Calculated properties

Compound, Symmetry, Case, Functional, Remark, Highest zone-center phonon frequency [cm-1], expt.
KSrCO3F, P-6m2, -2% biaxial strain in the (0001) plane, DFT (PBEsol), without LO-TO splitting, 1444, -
NaInS2, R-3m, -, r2SCAN meta-GGA, without LO-TO splitting, 292, "NaInS2 (rhombohedral layered, R-3m): highest zone-centre phonon = 293 cm⁻¹ (film, 300 K, Raman)"
V₃TaSnO₁₂, R3c, -, r2SCAN meta-GGA, without LO-TO splitting, 1056, -
CdHg2Zn2S5, R3m, -, PET-OMAD-S (machine-learned potential), without LO-TO splitting, 332, -
ScBiTe₃, R3m, -, r2SCAN+rVV10, without LO-TO splitting, 234, -
metastrengite (FePO₄·2H₂O), -, -, r2SCAN+U, without LO-TO splitting, 3530, -
TiRb₂As₂, Ibam, -, r2SCAN+rVV10, without LO-TO splitting, 374, -
Sc3InN4, Pmmm, +1.2% biaxial strain in the (010) plane, DFT (PBEsol), without LO-TO splitting, 573, -
Sn₂NiCoCu, P3m1, -, MACE-MPA-0 (machine-learned potential), without LO-TO splitting, 252, -
α-Co, P6₃/mmc, +2% uniaxial strain along [1-100], r2SCAN meta-GGA, doubtful: the result may have an error that comes from the set-up or the analysis; without LO-TO splitting, 136, -
VNaF₄, P2₁/c, -, r2SCAN+U, without LO-TO splitting, 623, -
RuNb₂TaN₄, P3m1, -, PET-MAD-S 1.6 (machine-learned potential), without LO-TO splitting, 639, -
InV₂, I4/mmm, -1% biaxial strain in the (001) plane, r2SCAN meta-GGA, without LO-TO splitting, 307, -
TlCaO₃, Pm3̄m, -, optB88-vdW, without LO-TO splitting, 661, -
delafossite InAgO₂, -, -, SOGGA, without LO-TO splitting, 603, "highest zone-centre phonon = 614 cm⁻¹ (3-layer polytype, powder, Raman)"
wurtzite-derived ZnSiN₂, -, -, r2SCAN meta-GGA, without LO-TO splitting, 946, -